* MgMnAlS4 [Imma, No. 74]: r2SCAN ρλ product along the least favorable axis 77.8 ×10⁻¹⁶ Ω m², degree of transport spin polarisation 100 %
* Sr2RhIrSn4 [Amm2, No. 38]: r2SCAN interband contribution to ε_2 at 3 eV 12, interband contribution to ε_2 at 5 eV 6.9
* downeyite (selenious anhydride): r2SCAN+SOC spin splitting ΔE_VB 0.00 meV, valence-band spin-splitting constant 0.00 eV Å, energy separation of the spin-split conduction bands 0.00 meV, SOC-induced spin-splitting parameter α (conduction band) 0.00 eV Å
* CrAs (chromium monoarsenide) [P63/mmc, No. 194]: r2SCAN atomic volume 16.7 Å³/atom; vs experimental value: CrAs (Pnma): volume 15.57 Å³/atom (diffraction)
* Cs8Te [I4/m, No. 87]: r2SCAN lowest plasma energy ħω_p over all polarisations 1.60 eV, ratio of the second-largest to the largest principal plasma energy 0.58, solar-weighted absorptance of a planar surface 58 %, luminous transmittance in daylight (200 nm film) 18 %, Q_LSP (−ε′/ε″) at 555 nm 0.00, reflectance at 555 nm 6 %
* Sc4B3C4 [Cmmm]: r2SCAN Sc 3d partial density of states at the Fermi level per eV per Sc atom 0.36, B 2p partial density of states at the Fermi level per eV per B atom 0.18, C 2p partial density of states at the Fermi level per eV per C atom 0.15
* Er2ReB6 [Pbam]: r2SCAN Fermi-level density of states g(E_F) in the presence of SOC 0.18 per eV per atom
* Ta2NbRu6Pt3 [C2/m], at 2 GPa: SevenNet-0 (machine-learned potential) lowest optical phonon frequency at Γ (imaginary shown as negative) 55.66 1/cm
* Ag6Pb3ZnFe2S12 [I-4, No. 82]: r2SCAN heat of formation -0.33 eV/atom
* YbAu2Si2 [I4/mmm, No. 139]: r2SCAN g(E_F) 0.41 per eV per atom
* K2CeThTe4 [P2/m]: r2SCAN+rVV10 heat of formation -1.52 eV/atom
* Cu2WS4/BiClTe bilayer: r2SCAN+rVV10 with HSE06 band edges (remark: this method failed a lab check: barrier for holes) valence band offset of BiClTe with respect to Cu2WS4 0.371 eV
* I4/mmm NbPd3(001) on P-43m Cu3NbSe4(100): r2SCAN+rVV10 minimum interfacial distance 2.57 Å, dipole potential step across the interface -0.0595 eV
* Sr2B2O5 (distrontium diborate) [P21/c, No. 14]: HSE06 electronic part of the relative permittivity (ε_el) 2.65, refractive index 1.63, birefringence 0.091, sub-bandgap reflectance 0.057, high-frequency polarizability α_∞ 10.4 Å³ per formula unit
* HfCo4Au [F-43m]: r2SCAN V_zz at the Hf nucleus 0.00 ×10²¹ V/m², V_zz at the Co nucleus -3.36 ×10²¹ V/m², asymmetry parameter η of the Co EFG tensor 0.00, magnitude of C_Q(Co) 34.1 MHz, highest NQR transition frequency for Co 7.31 MHz, V_zz at the Au nucleus 0.00 ×10²¹ V/m²
* Fr2KPuBr6 [Fm-3m, No. 225]: r2SCAN+U magnetisation μ_0M 0.14 T
* trigonal La2O2Se(01-11)/tetragonal AlInP2(001) [zincblende (100)] heterostructure: r2SCAN+rVV10 with HSE06 band edges valence band offset of La2O2Se with respect to AlInP2 -0.73 eV, conduction band offset of La2O2Se with respect to AlInP2 0.34 eV
* CaCdOS [P63mc, No. 186], ε_[0001] = +1%, uniaxial: PBEsol hole effective mass m_h* harmonically averaged over directions 0.494 m₀, E_strained − E_unstrained 0.443 meV atom⁻¹, uniaxial normal stress (compression negative) 0.793 GPa
* (211) Th3P4-type Th3As4 surface: r2SCAN+rVV10 surface energy σ 1.39 J/m2
* CsCd(NO2)3 (caesium cadmium nitrite) [R3, No. 146], electron transport: HSE06+SOC (remark: The electrons are so heavy that they may hop rather than move in bands, which the calculation assumes) thermopower at 900 K for a doping level of 1e+18 cm⁻³ -897 μV/K, thermopower at 900 K for a doping level of 1e+19 cm⁻³ -698 μV/K, thermopower at 900 K for a doping level of 1e+20 cm⁻³ -500 μV/K, thermopower at 900 K for a doping level of 1e+21 cm⁻³ -300 μV/K
* La4PtSe2S [P2/m, No. 10]: r2SCAN+rVV10 La 5d orbital occupancy per atom 2.1, occupied La 5d band centre relative to E_F -2.90 eV, La 4f orbital occupancy per atom 0.2, occupied La 4f band centre relative to E_F -2.76 eV, Pt 5d orbital occupancy per atom 8.9, occupied Pt 5d band centre relative to E_F -3.64 eV
* Nb4AlC3 [P63/mmc]: r2SCAN free-carrier plasma frequency 3.1 eV, rms Fermi velocity 0.41 ×10⁶ m/s, spin-summed Fermi-level DOS 0.28 per eV per atom, dimensionless electron–phonon coupling (EPC) strength λ 0.38, transport electron-phonon coupling constant 0.40, energy below which phonons contribute 50% of the transport coupling constant λ_tr 25 meV
* Y2IrGeSi [C2/m, No. 12]: r2SCAN ρλ product along the least favorable axis 39.3 ×10⁻¹⁶ Ω m², degree of transport spin polarisation 24 %
* (0001) CaCd2Sb2 surface [P-3m1, No. 164]: r2SCAN surface energy σ 0.41 J/m2